With r²SCAN, we obtain for MgCN₂ in R-3m, rhombohedral a ρ_calc of 2.459 g/cm3, an average nearest-neighbour interatomic distance of 1.467 angstrom, a unit-cell parameter a of 3.264 angstrom, a lattice parameter c of 14.12 angstrom and a shortest interatomic distance involving Mg of 2.198 angstrom. Experimentally, MgCN2 (R-3m) has a = 3.273, c = 14.128 Å (powder X-ray diffraction).
Calculations on Sb3As5O14 in P-1 with GGA-PBEsol yield a ρ_calc of 5.323 g/cm3, an average nearest-neighbour interatomic distance of 1.874 angstrom, a unit-cell parameter a of 6.555 angstrom, a b lattice parameter of 7.079 angstrom, a lattice parameter c of 7.194 angstrom and a d_avg (As site to first-shell neighbours) of 2.265 angstrom.
With GGA-PBEsol, we obtain for Pd5Al3 in Cmmm a ρ_calc of 9.000 g/cm3, an average nearest-neighbour interatomic distance of 2.583 angstrom, a unit-cell parameter a of 7.166 angstrom, a b lattice parameter of 8.010 angstrom, a lattice parameter c of 3.941 angstrom and a mean bond length between the Pd site and its 8 nearest neighbours of 2.677 angstrom. Measurements on Pd5Al3 (Pbam) find a density of 9.073 g/cm³ (X-ray).
Calculations on ordered Ca₃Sn₀.₅Si₀.₅O in P4/mmm, tetragonal (P4/mmm order with 67% unlike pairs) with HSE yield a ρ_calc of 3.209 g/cm3 and an average nearest-neighbour interatomic distance of 2.579 angstrom.
Calculations on a-SiTe (atomic ratio Si:Te = 34:66) with r²SCAN+rVV10 (remark: a learned potential made the glass) yield a density d of 4.39 g/cm3.
With r²SCAN, we obtain for Gd₂MgO₄ in P-3m1, trigonal a ρ_calc of 7.09 g/cm3, an energy above the convex hull of competing phases of 73 meV per atom and a cohesion energy of 6.45 eV atom⁻¹.
Calculations on AuCdGa2 in Cmcm with r²SCAN yield a ρ_calc of 9.824 g/cm3, an average nearest-neighbour interatomic distance of 2.676 angstrom, a unit-cell parameter a of 4.068 angstrom, a b lattice parameter of 9.450 angstrom, a lattice parameter c of 7.894 angstrom and a mean bond length between the Cd site and its 13 nearest neighbours of 3.113 angstrom.
Calculations on ScInS₃ in Cmc2₁, orthorhombic with r²SCAN+rVV10 yield a ρ_calc of 3.65 g/cm3, an energy above the convex hull of competing phases of 52 meV per atom and a cohesion energy of 4.66 eV atom⁻¹.
Calculations on Ta₅C₃ in C2/m, monoclinic with r²SCAN yield a ρ_calc of 14.84 g/cm3, an energy above the convex hull of competing phases of 63 meV per atom, a cohesion energy of 8.47 eV atom⁻¹ and a total density of states (TDOS) at E_F of 0.30 per eV per atom.
Calculations on Cu₁₆Zn₇NiSn₈S₃₂ in P1, triclinic with r²SCAN yield a ρ_calc of 4.61 g/cm3, an energy above the convex hull of competing phases of 5 meV per atom, a cohesion energy of 3.65 eV atom⁻¹ and a total density of states (TDOS) at E_F of 0.00 per eV per atom.
Calculations on LiAlSb4O8 in P-4b2 with r²SCAN yield a ρ_calc of 5.32 g/cm3, an energy above the convex hull of competing phases of -3 meV per atom and a cohesion energy of 4.57 eV atom⁻¹.
Calculations on Ba₄Pt in P2/m, monoclinic with r²SCAN+rVV10 yield a ρ_calc of 4.72 g/cm3.
With r²SCAN, we obtain for LaSbO₄ in P2₁/c, monoclinic a ρ_calc of 6.52 g/cm3, an energy above the convex hull of competing phases of -43 meV per atom and a cohesion energy of 5.53 eV atom⁻¹.
Calculations on W₃Ti in Pm-3n, cubic with r²SCAN yield a ρ_calc of 15.46 g/cm3, an average nearest-neighbour interatomic distance of 2.599 angstrom, a unit-cell parameter a of 5.050 angstrom and a mean bond length between the Ti site and its 12 nearest neighbours of 2.823 angstrom.
With r²SCAN, we obtain for TeSe₃O₈ in C2, monoclinic a ρ_calc of 4.693 g/cm3, an average nearest-neighbour interatomic distance of 1.726 angstrom, a unit-cell parameter a of 7.035 angstrom, a b lattice parameter of 6.874 angstrom, a lattice parameter c of 7.211 angstrom and an interaxial angle β in the conventional cell of 92.14 degrees.
Calculations on Sc₆GeS₅ in C2/m, monoclinic with r²SCAN yield a ρ_calc of 3.81 g/cm3, an energy above the convex hull of competing phases of 7 meV per atom, a cohesion energy of 5.51 eV atom⁻¹ and a total density of states (TDOS) at E_F of 0.43 per eV per atom.